Computed values

Calculations on O₂Sc₂Se (#164) with HSE06 yield a calculated minimum vertical gap between the valence and conduction bands of 2.92 eV. Calculations on AsLuO₃ (#167) with SevenNet-l3i5 (machine-learned potential) yield a mean atomic volume of 13.6 A^3/atom. Calculations on CmZnAsO (#129) with r2SCAN yield a mean atomic volume of 17.9 A^3/atom. With PBE, we obtain for TaNbMo2 (Fm-3m) an average DOS within approximately ±0.2 eV of the Fermi level of 0.616 states/eV per atom and a mean Fermi velocity ⟨v_F⟩ of 7.662 10⁵ m/s. With LDA (VWN), we obtain for a two-dimensional crystal of Cl₂InY an average DOS within approximately ±0.2 eV of the Fermi level of 0.964 states/eV per atom. With r2SCAN, we obtain for Cl₄KOTa (#12) (remark: without LO-TO splitting) a highest phonon wavenumber at q = 0 (without LO–TO splitting) of 404 cm⁻¹. With r2SCAN+rVV10, we obtain for MnS (#194) a calculated minimum vertical gap between the valence and conduction bands of 1.41 eV. With HSE06, we obtain for H₃LiO₅S (#146) a calculated minimum vertical gap between the valence and conduction bands of 7.43 eV. With GFN1-xTB (tight binding), we obtain for B₆N₅P (#8) an effective mass of electrons of 1.51 m₀. With PBEsol, we obtain for AlN₂Y (#156) a stiffness matrix element C13 of 113.9 GPa, a stiffness matrix element C33 of 206.1 GPa, a stiffness matrix element C44 of 34.99 GPa, a Poisson's ratio (Voigt–Reuss–Hill average) of 0.360, a polycrystalline longitudinal elastic wave velocity v_l of 6.779 km/s and an aggregate shear-wave velocity V_S of 3.166 km/s. Calculations on C15 Mg2La (Fd-3m) with PBE yield a mean atomic volume of 28.2 A^3/atom. When it is measured, the volume is 28.49 Å³/atom (295 K, diffraction). With r2SCAN, we obtain for CsGaSe₃Zn (#38) a ΔH_f of -1.03 eV/atom. Calculations on CuFeO₆Sr₂ (#225) with r2SCAN+U yield a maximum local magnetic moment of 3.15 μB, a saturation magnetization of 0.00 T, an absolute spin polarisation at the Fermi level of 0.0 % and an energy of the lowest non-ferromagnetic order relative to the ferromagnetic state of -30 meV per magnetic atom. Calculations on H₆HfNaOs (#216) with r2SCAN yield a mass density of 8.62 g cm⁻³, an E_coh per atom of 3.55 eV/atom and a density of states at the Fermi level of 0.334 per eV per atom. Calculations on Gd₃N₆Ta₂ (#139) with r2SCAN yield a mass density of 9.90 g cm⁻³, an E_coh per atom of 6.73 eV/atom and a density of states at the Fermi level of 0.12 per eV per atom. With r2SCAN+U, we obtain for AsBiCoO₅ (#2) a ΔH_f of -1.48 eV/atom. Calculations on P₂S₆Si (#146) with PBE yield a mean atomic volume of 24.5 A^3/atom. Calculations on BBeFe (#63) with r2SCAN yield a maximum local magnetic moment of 1.57 μB, a saturation magnetization of 0.00 T, an absolute spin polarisation at the Fermi level of 0.0 % and an energy of the lowest non-ferromagnetic order relative to the ferromagnetic state of -31 meV per magnetic atom. Calculations on NNb (#186) with r2SCAN yield a mass density of 6.765 g cm⁻³, a ⟨d_NN⟩ of 1.973 Å, an a-axis lattice constant of 3.176 Å, a lattice constant c of 6.009 Å and a minimum distance from Nb to any other atom of 1.973 Å. Experimentally, NNb (cubic, Fm-3m) has a density of 8360 kg/m³. Calculations on a two-dimensional crystal of NbOS (two layers, parallel, O over a hollow) with optB86b-vdW yield an average DOS within approximately ±0.2 eV of the Fermi level of 1.199 states/eV per atom. Calculations on HfN₂W (#187) with PBEsol yield a Debye temperature Θ_D from the average sound velocity of 557.3 K. Calculations on PaPt₂Th (#14) with r2SCAN, from the Fermi surface yield an average unscreened plasma frequency of 2.59 eV. With r2SCAN+rVV10, we obtain for Rb4I3Br (Pm-3m) a mean atomic volume of 46.8 A^3/atom. Calculations on I₄O₃W₂ (#12) with HSE06+D3 yield a net magnetization of 0.00 μB/atom.